DFT results

DFT-r2SCAN gives Co4HfNbSi4 in #65 a lowest optical phonon at the zone centre (negative if imaginary) of 117.2 cm⁻¹.
PET-OMat-S (machine-learned potential) gives Ge2S3SeSn2 in #8 (biaxial ε∥ = -2%, (001) plane) a lowest optical phonon at the zone centre (negative if imaginary) of 56.60 cm⁻¹.
DFT-PBEsol predicts that Bi2CaMg2 in #164 has a lowest optical phonon at the zone centre (negative if imaginary) of 57.73 cm⁻¹, a mean lattice thermal conductivity at 300 K of 4.064 W/(m K), a lattice thermal conductivity across the c axis at 300 K of 3.971 W/(m K), a lattice thermal conductivity along the c axis at 300 K of 4.249 W/(m K) and a mean lattice thermal conductivity at 300 K with a single isotope of each element of 4.083 W/(m K). Experiment gives it a thermal conductivity of 2.9 W/(m K) (polycrystal, 302 K, less the electrons' part).
DFT-PBEsol predicts that WRu2Ir in Ama2 has a lowest optical phonon at the zone centre (negative if imaginary) of 106.8 cm⁻¹, an electron-phonon coupling constant λ of 0.388 and an electrons' mean free path at 300 K of 7.748 nm.
DFT-PBEsol gives Ba2TlTaO6 in Fm-3m a lowest optical phonon at the zone centre (negative if imaginary) of -112.3 cm⁻¹, a mean electronic relative permittivity of 5.307, a long-wavelength refractive index (mean over directions) of 2.304 and a birefringence (extraordinary less ordinary index) of 0.000.
DFT-PBEsol predicts that As3BrZn2 in #15 has a lowest optical phonon at the zone centre (negative if imaginary) of 46.95 cm⁻¹, a mean electronic relative permittivity of 10.97, a mean lattice thermal conductivity at 300 K of 3.759 W/(m K), a mean lattice thermal conductivity at 300 K with a single isotope of each element of 3.787 W/(m K) and a long-wavelength refractive index (mean over directions) of 3.312.
DFT-PBEsol predicts that CdHf2Mg2O8Zn in #44 (lattice fixed to that of Mg2ZnCdPt2O8) has a lowest optical phonon at the zone centre (negative if imaginary) of 63.43 cm⁻¹.
MACE-MPA-0 (machine-learned potential) predicts that Lu2CuO4 in Cmce (on the lattice of La2CuO4) has a lowest optical phonon at the zone centre (negative if imaginary) of -185.3 cm⁻¹.